Simulation summary

Ir4 Li1 Mg1 Sn4 (space group P21/m), superlattice with 2/2 periodicity | MACE-MPA-0 (machine-learned potential) | shear modulus (Hill average): 43.08 GPa | Young's modulus (Hill average): 115.3 GPa | Poisson's ratio (Hill average): 0.339 | longitudinal speed of sound in a polycrystal: 3.954 km/s | transverse speed of sound in a polycrystal: 1.954 km/s | elastic Debye temperature: 245.8 K
Al1 Co1 Nb1 Ru1 (space group F-43m) | PET-OMat-S (machine-learned potential) | shear modulus (Hill average): 74.55 GPa | Young's modulus (Hill average): 198.8 GPa | elastic constant C11: 261.6 GPa | elastic constant C12: 167.9 GPa | elastic constant C44: 101.8 GPa | Poisson's ratio (Hill average): 0.334
Ca1 Mg2 Sb2 (space group C2/m) | PET-OMAD-S (machine-learned potential) | shear modulus (Hill average): 26.56 GPa | Young's modulus (Hill average): 65.18 GPa | Poisson's ratio (Hill average): 0.227 | longitudinal speed of sound in a polycrystal: 4.345 km/s | transverse speed of sound in a polycrystal: 2.582 km/s | elastic Debye temperature: 281.3 K; vs experimental value: Ca1 Mg2 Sb2 (P-3m1): longitudinal speed of sound 4.33 km/s (polycrystal), transverse speed of sound 2.716 km/s (polycrystal)
Be1 Te2 Zn1 (space group I-42d) | PET-MAD-S 1.6+D3(BJ) (machine-learned potential) | shear modulus (Hill average): 31.34 GPa | Young's modulus (Hill average): 78.46 GPa | elastic constant C11: 80.65 GPa | elastic constant C12: 39.81 GPa | elastic constant C13: 38.71 GPa | elastic constant C33: 78.70 GPa
Al1 Fe1 Mn1 (space group P4/nmm) | PET-OMat-S (machine-learned potential) | shear modulus (Hill average): 96.04 GPa | Young's modulus (Hill average): 241.2 GPa | elastic constant C11: 246.4 GPa | elastic constant C12: 95.28 GPa | elastic constant C13: 141.7 GPa | elastic constant C33: 238.3 GPa
wurtzite HgTe | GGA-PBEsol | shear modulus (Hill average): 13.64 GPa | Young's modulus (Hill average): 36.87 GPa | elastic constant C11: 60.83 GPa | elastic constant C12: 35.61 GPa | elastic constant C13: 27.01 GPa | elastic constant C33: 72.63 GPa; vs experimental value: HgTe (F-43m): shear modulus 14.7 GPa, Young's modulus 39.4 GPa (290 K, Hill average from single-crystal stiffnesses)
Cd2 Si1 Te4 (space group I-42m) | AM05 | shear modulus (Hill average): 12.24 GPa | Young's modulus (Hill average): 31.19 GPa | elastic constant C11: 37.76 GPa | elastic constant C12: 12.12 GPa | elastic constant C13: 19.52 GPa
In2 Ru1 Yb1 (space group Cmcm) | MACE-MPA-0 (machine-learned potential) | shear modulus (Hill average): 23.36 GPa | Young's modulus (Hill average): 61.14 GPa | Poisson's ratio (Hill average): 0.309 | longitudinal speed of sound in a polycrystal: 2.999 km/s | transverse speed of sound in a polycrystal: 1.578 km/s | elastic Debye temperature: 186.7 K